r2SCAN gives triclinic Rh(SO4)F in P-1 (for T = 300 K) a κ_lat (a axis) of 5.6 W m⁻¹ K⁻¹, a κ_L along b of 8.4 W m⁻¹ K⁻¹ and a lattice thermal conductivity along [001] of 6.2 W m⁻¹ K⁻¹.
r2SCAN+rVV10 gives Cs2GdTmS4 in P-3m1 a valence-band separation E_v1 − E_v2 within the VBM spin channel of 0.00 eV.
r2SCAN gives langasite-type BNGS a square root of the c-axis mean-square displacement (MSD) of Ba at 298 K of 0.088 Å, an rms thermal displacement of Ba atoms normal to the c axis at 298 K of 0.085 Å, a square root of the c-axis mean-square displacement (MSD) of Ga at 298 K of 0.071 Å, an rms thermal displacement of Ga atoms normal to the c axis at 298 K of 0.074 Å, a square root of the c-axis mean-square displacement (MSD) of Nb at 298 K of 0.067 Å and an rms thermal displacement of Nb atoms normal to the c axis at 298 K of 0.073 Å.
r2SCAN and HSE06 gives tetragonal K2CuP2O7 in P-421m a wavenumber ν̃ of the most intense IR line of 1027 1/cm, an absolute infrared intensity of the most intense band of 2611 km/mol, a combined IR intensity of all vibrational modes of 7623 km/mol and a highest LO frequency of the IR-active modes of 1244 1/cm.
r2SCAN gives Y2PtZn in Amm2 a ΔH_f of -0.87 eV/atom.
r2SCAN gives cubic rubidium sodium iridium oxide Rb2NaIrO6 in Fm-3m a rubidium 4p occupation number per atom of 5.9, an occupied Rb 4p band centre relative to the VBM of -8.60 eV, an iridium 5d occupation number per atom of 5.4, an occupied Ir 5d band centre relative to the VBM of -6.17 eV, an oxygen 2p occupation number per atom of 4.8 and an occupied O 2p band centre relative to the VBM of -1.87 eV.
WC predicts that Cd4Hg2SeTe5 in Cm (at 1 GPa) has a calculated E_gap of 0.15 eV.
r2SCAN+rVV10 gives the cubic SrTiO3(100)/thortveitite-type In2Si2O7(110) interface an ideal work of separation (W_sep) of 1.37 J/m^2, a shortest distance across the interface of 2.03 Å and an interface dipole of -0.306 eV.
r2SCAN, from the optical spectrum gives orthorhombic SRO in Pnma a conduction-electron plasma energy of 2.98 eV. Experimentally, SrRuO3 (Pnma) has a plasma energy of 3.41 eV (film, Drude-Lorentz fit to ellipsometry).
r2SCAN predicts that tetragonal manganese cobalt antimonide Mn3Co4Sb in I4/mmm has an ε_1 at 633 nm of 16 and an Im(ε) at 633 nm of 10.
r2SCAN + spin-orbit coupling predicts that tetragonal lanthanum cobalt palladium nitride La2CoPdN in P4/mmm has an orbital moment of Co for c-axis magnetisation of 0.076 Bohr magnetons and a cobalt orbital moment m_orb for S ∥ a of 0.061 Bohr magnetons.
r2SCAN + spin-orbit coupling gives holes in BaAg2SnSe2S2 in C2 (remark: The undoped crystal's own electrons and holes change the coefficient by 10 μV/K or more up to 10¹⁸ per cm³ at 900 K, and the second set's often at heavier doping and lower temperature too. Those values hang on the gap, and on giving electrons and holes the same relaxation time. r2SCAN usually makes a gap too narrow. HSE06 gives these bands a gap of 1.10 eV) a maximum PF/τ at room temperature of 2.9 ×10¹⁰ W/(m K² s), a maximum PF/τ at 600 K of 7.9 ×10¹⁰ W/(m K² s) and a maximum PF/τ at 900 K of 14 ×10¹⁰ W/(m K² s).